r²SCAN+rVV10 gives Sn₅S₂I₆ [C2/m] a calculated direct band gap of 1.48 eV and a calculated fundamental gap including spin–orbit effects of 1.31 eV.

HSE06 hybrid DFT predicts that KPuO₃Cl [P2₁/m] has a calculated direct band gap of 2.85 eV.

HSE06 hybrid DFT predicts that K₄V₂O₃(SO₄)₄ [P1̄] has a calculated direct band gap of 3.44 eV and a calculated fundamental gap including spin–orbit effects of 3.44 eV.

HSE06 hybrid DFT gives EuB₂H₆ [C2/m] a calculated direct band gap of 2.89 eV.

HSE06 hybrid DFT predicts that SrAl₂Ge₂O₈ [P3̄] has a calculated direct band gap of 5.86 eV and a calculated fundamental gap including spin–orbit effects of 5.73 eV.

r²SCAN+rVV10 predicts that hexagonal indium zinc sulfide [P3̄m1] has a calculated direct band gap of 0.51 eV. When ZnIn2S4 (hexagonal, P63mc) is measured, the band gap is 2.4 eV (powder, UV-vis diffuse reflectance).

HSE06 hybrid DFT gives Cu2HgSiSe2S2 [Fmm2] a calculated direct band gap of 1.32 eV, a calculated fundamental gap including spin–orbit effects of 1.30 eV and a calculated Eg^dir (with SOC) of 1.30 eV.

HSE06 hybrid DFT predicts that NiCo(TeO3)2 [C2] has a calculated direct band gap of 4.12 eV and a calculated fundamental gap including spin–orbit effects of 3.68 eV.

HSE06 hybrid DFT predicts that chalcopyrite LISe has a calculated direct band gap of 2.58 eV, a calculated fundamental gap including spin–orbit effects of 2.46 eV, a ρ of 4.41 g/cm³ and an energy relative to competing phases of -83 meV/atom. Experiment gives LiInSe2 (Pna21) a band gap of 2.85 eV. Experiment gives LiInSe2 (orthorhombic, Pna21) a density of 4.47 g/cm³.

r²SCAN+rVV10 predicts that Cs₄V₂O₃S₄ [Pnma] has a calculated direct band gap of 2.08 eV.

HSE06 hybrid DFT gives La₂AuGaSe₅ [Cmc2₁] a calculated direct band gap of 1.10 eV, a calculated fundamental gap including spin–orbit effects of 1.03 eV and a calculated Eg^dir (with SOC) of 1.03 eV.

r²SCAN+U predicts that La2CuTi3O10 [I-4m2] has a calculated direct band gap of 2.08 eV.

HSE06 hybrid DFT predicts that Mg₂Al₂Se₅ [P3̄m1] has a calculated direct band gap of 2.14 eV, a calculated fundamental gap including spin–orbit effects of 2.00 eV and a calculated Eg^dir (with SOC) of 2.00 eV.

HSE06 hybrid DFT gives MgMoF6 [R-3] a calculated direct band gap of 2.37 eV.

r2SCAN meta-GGA predicts that Li₃Sc₃TcO₈ [R3̄m] has a calculated direct band gap of 2.15 eV.

r2SCAN meta-GGA predicts that Sr₂ZnAsN [P2₁/m] has a calculated direct band gap of 1.26 eV.

HSE06 hybrid DFT gives Ca₃AlAs₃ [Pnma] a calculated direct band gap of 1.32 eV.

HSE06 hybrid DFT predicts that samarium orthoantimonate [P2₁/c] (remark: 4f levels left out) has a calculated direct band gap of 4.28 eV, a calculated fundamental gap including spin–orbit effects of 4.24 eV and a calculated Eg^dir (with SOC) of 4.27 eV.

HSE06 hybrid DFT gives Ca₄PbS₅ [C2/m] a calculated direct band gap of 3.57 eV, a calculated fundamental gap including spin–orbit effects of 3.24 eV and a calculated Eg^dir (with SOC) of 3.32 eV.

r²SCAN+rVV10 predicts that C₁₆H₁₅NO₃S [P1̄] has a calculated direct band gap of 3.19 eV.

HSE06 hybrid DFT gives NaHoS₂ [R3̄m] (remark: 4f levels left out) a calculated direct band gap of 4.14 eV.

HSE06 hybrid DFT gives NaCo₂AlF₈ [P2/m] a calculated direct band gap of 5.21 eV.

r2SCAN meta-GGA gives Ba2YOsO6 [Fm-3m] a calculated direct band gap of 1.00 eV and a calculated fundamental gap including spin–orbit effects of 0.74 eV.

HSE06 hybrid DFT predicts that ScGa₂MoO₆ [C2/c] has a calculated direct band gap of 2.95 eV.